We ran r²SCAN+U+rVV10 on RbCoMoCl6 in C2 and found that its hole mass 8° off the a-axis is 2.6 m_0, its mh* along b is 4.2 m_0 and its hole effective mass mh* at 8° from the (001) normal is 7.9 m_0.
We ran DD-r²SCANH on layered perovskite strontium orthotitanate (+3.6% shear strain between [110] and [001]) and found that its theoretical electronic band gap is 4.29 eV. Measurements on unstrained Sr2TiO4 (I4/mmm) find a band gap of 3.52 eV (powder, 295 K, diffuse reflectance).
We ran r²SCAN+rVV10 on a neutral Se monovacancy in monoclinic Pa2Pb3Se8 in C2/m (site 4i at 0.36 0 0.27, Se-rich) and found that its unrelaxed formation energy E_f is 2.66 eV and its ΔM_tot is 2 Bohr magnetons.
We ran DFT-r2SCAN on Y2CoPdC in P4/mmm and found that its fractional change in magnetic moment per fractional change in volume is 2.38 and its bulk modulus (K) is 115 GPa.